DFT results

Rb2AgNiF6 (Fm-3m) / PBEsol+DMFT / γ: 45.90 mJ/(mol K²)
Zr3Fe8Sn (R3m) / DFT-r2SCAN / energy above the convex hull: 36 meV per atom / atomization energy per atom: 4.99 eV per atom / total density of states (TDOS) at EF: 0.37 per eV per atom / bare Sommerfeld coefficient: 10.3 mJ/(mol K²) / ρ: 7.84 g/cm³ / SOC-corrected formation energy: -0.183 eV per atom
cubic CaVO3 (Pm-3m) / PBEsol+DMFT / γ: 7.030 mJ/(mol K²) [expt.: CaVO3 (Pnma): Sommerfeld coefficient = 9.25 mJ/(mol K²) (below 20 K, by heat-pulse calorimetry, on a polycrystal)]
tetragonal AgInSe2 / r2SCAN+rVV10 / S_vib(50 K): 39.6 J/(mol K) / S_vib(100 K): 81.6 J/(mol K) / S_vib(200 K): 140.0 J/(mol K) / S_vib(298 K): 177.6 J/(mol K) / S_vib(600 K): 246.0 J/(mol K) / S_vib(1000 K): 296.8 J/(mol K)